[DFT-r2SCAN] LaRhSn (space group P6̄2m): distance to the convex hull = 0.0 meV per atom, cohesive energy = 5.15 eV per atom, DOS(EF) = 0.83 per eV per atom, band value of the electronic specific heat coefficient = 5.88 mJ/(mol K²), density = 8.66 g/cm3, spin-orbit-corrected formation energy per atom = -0.936 eV per atom [measured: Sommerfeld coefficient = 11.16 mJ/(mol K²) (from the heat capacity, on a single crystal)]
[DFT-r2SCAN] LaYAl (space group P6̄m2): distance to the convex hull = 63 meV per atom, cohesive energy = 4.16 eV per atom, DOS(EF) = 0.95 per eV per atom, band value of the electronic specific heat coefficient = 6.69 mJ/(mol K²), density = 4.91 g/cm3
[r2SCAN, harmonic, at constant volume] HfTa₃C₄ (space group R3̄m): lattice specific heat at 298 K in the harmonic approximation (r2SCAN) = 148.0 J/(mol K)
[r2SCAN, harmonic] CsMg₄P₃ (space group P4/mmm), element: Mg: upper-to-lower edge frequency ratio of the lowest phonon band gap (r2SCAN, 1 if no gap) = 1, phonon zero-point energy computed with the r2SCAN functional = 40.2 meV per atom, lattice vibrational entropy (r2SCAN, T = 298 K) = 236.8 J/(mol K), centroid of the Mg-projected phonon DOS calculated with r2SCAN = 243 1/cm, r²SCAN average force constant of magnesium = 96 N/m, RMS displacement of Mg along one axis at 0 K (r2SCAN) = 0.0591 angstrom
[r2SCAN+rVV10] Ge₄₅Te₃₉Se₁₆ glass (remark: a learned potential made the glass): vibrational entropy (300 K) = 5.30 k_B per atom, E_ZPE = 22.5 meV per atom
[r2SCAN, harmonic] NaLiAu₂Ge₂ (space group Imm2): upper-to-lower edge frequency ratio of the lowest phonon band gap (r2SCAN, 1 if no gap) = 1.33, phonon zero-point energy computed with the r2SCAN functional = 25.7 meV per atom, lattice vibrational entropy (r2SCAN, T = 298 K) = 237.0 J/(mol K)
[DFT-r2SCAN] VMoRh₂ (space group P4/mmm): distance to the convex hull = 43 meV per atom, cohesive energy = 5.58 eV per atom, DOS(EF) = 0.84 per eV per atom, band value of the electronic specific heat coefficient = 7.92 mJ/(mol K²), density = 10.5 g/cm3
[PBEsol+DMFT] HfCoAs(001) surface (space group Pnma), 10.7 Å film: Sommerfeld parameter γ = 4.311 mJ/(mol K²)
[DFT-r2SCAN] CuAg₃Zn₁₂ (space group P4/mmm): distance to the convex hull = 45 meV per atom, cohesive energy = 1.89 eV per atom, DOS(EF) = 0.25 per eV per atom, band value of the electronic specific heat coefficient = 9.3 mJ/(mol K²), density = 8.47 g/cm3
[DFT-r2SCAN] Hf₃FeGa₃Ge₂ (space group P6̄2m): distance to the convex hull = 121 meV per atom, cohesive energy = 4.85 eV per atom, DOS(EF) = 0.48 per eV per atom, band value of the electronic specific heat coefficient = 10.26 mJ/(mol K²), density = 10.55 g/cm3, spin-orbit-corrected formation energy per atom = -0.405 eV per atom
[PBEsol+DMFT] Ru₄PtAl₅ (space group P4/mmm): Sommerfeld parameter γ = 18.66 mJ/(mol K²)
[DFT-r2SCAN] ZrNiBi (space group F4̄3m): phonon contribution to the entropy (T = 50 K) = 15.6 J/(mol K), phonon contribution to the entropy (T = 100 K) = 45.9 J/(mol K), phonon contribution to the entropy (T = 200 K) = 90.0 J/(mol K), phonon contribution to the entropy (T = 298 K) = 118.2 J/(mol K), phonon contribution to the entropy (T = 600 K) = 169.5 J/(mol K), phonon contribution to the entropy (T = 1000 K) = 207.6 J/(mol K)
[PBEsol+DMFT] Ru7Cu (space group Fm-3m): Sommerfeld parameter γ = 37.568 mJ/(mol K²)
[DFT-r2SCAN] InAlBP₃ (space group Pmn2₁): lowest zone-center optical phonon frequency (negative if imaginary) = 65.21 1/cm, mean coefficient of linear thermal expansion at room temperature = 4.568 ppm/°C, Grüneisen γ(300 K) = 0.707, heat capacity at constant pressure (300 K) = 120.48 J/(mol K), S_298.15 = 129.00 J/(mol K)
[DFT-r2SCAN] HfVRu₂ (space group Fm3̄m): distance to the convex hull = 98 meV per atom, cohesive energy = 6.40 eV per atom, DOS(EF) = 0.45 per eV per atom, band value of the electronic specific heat coefficient = 4.28 mJ/(mol K²), density = 11.77 g/cm3, spin-orbit-corrected formation energy per atom = -0.502 eV per atom
[a learned potential, harmonic, on a structure that the potential relaxed and DFT didn't] SrZn2O3 (space group Cmc21): MLIP ratio of the top to the bottom of the first phonon gap (1 if gapless) = 1.13, vibrational zero-point energy calculated with a machine learning force field = 55.3 meV per atom, vibrational contribution to the entropy at T = 298 K (ML potential) = 143.4 J/(mol K)
[DFT-r2SCAN] Ta₂Rh₉Zn (space group P4/mmm): distance to the convex hull = 21 meV per atom, cohesive energy = 6.01 eV per atom, DOS(EF) = 0.68 per eV per atom, band value of the electronic specific heat coefficient = 19.2 mJ/(mol K²), density = 13.18 g/cm3, spin-orbit-corrected formation energy per atom = -0.483 eV per atom
[PBEsol+DMFT] BaPbTiNbO₆ (space group I4/mmm), at 1.5 GPa: Sommerfeld parameter γ = 8.25 mJ/(mol K²)
[PBEsol+DMFT] HfTiAg₂ (space group P2₁/m), 2 + 2 superlattice: Sommerfeld parameter γ = 3.896 mJ/(mol K²)
[PBEsol+DMFT] Ni2N (space group Pbcn), on the lattice of Mn2N: Sommerfeld parameter γ = 9.675 mJ/(mol K²)
[DFT-r2SCAN] Zr5Sn3B (space group P63/mcm): 300 K volume = 20.68 Å³ per atom, theoretical density at a temperature of 300 K = 7.34 g/cm3, static bulk modulus = 116 GPa, bulk modulus B at 0 K = 114 GPa, bulk modulus B at room temperature = 112 GPa, Cp at room temperature = 213.3 J/(mol K)
[DFT-r2SCAN] BaGe2O5 (space group Cmce): isochoric heat capacity CV at T = 50 K = 22.4 J/(mol K), isochoric heat capacity CV at T = 100 K = 60.0 J/(mol K), isochoric heat capacity CV at T = 200 K = 116.8 J/(mol K), isochoric heat capacity CV at T = 298 K = 148.8 J/(mol K), isochoric heat capacity CV at T = 600 K = 183.2 J/(mol K), isochoric heat capacity CV at T = 1000 K = 193.6 J/(mol K)
[DFT-r2SCAN] RbNa₂AuO₂ (space group Pnnm): isochoric heat capacity CV at T = 50 K = 46.8 J/(mol K), isochoric heat capacity CV at T = 100 K = 85.2 J/(mol K), isochoric heat capacity CV at T = 200 K = 120.0 J/(mol K), isochoric heat capacity CV at T = 298 K = 133.2 J/(mol K), isochoric heat capacity CV at T = 600 K = 145.2 J/(mol K), isochoric heat capacity CV at T = 1000 K = 147.6 J/(mol K)
[DFT-r2SCAN] Ca₂PtZn₃Ga₄ (space group P4̄m2): distance to the convex hull = 50 meV per atom, cohesive energy = 3.07 eV per atom, DOS(EF) = 0.39 per eV per atom, band value of the electronic specific heat coefficient = 9.1 mJ/(mol K²), density = 6.65 g/cm3, spin-orbit-corrected formation energy per atom = -0.503 eV per atom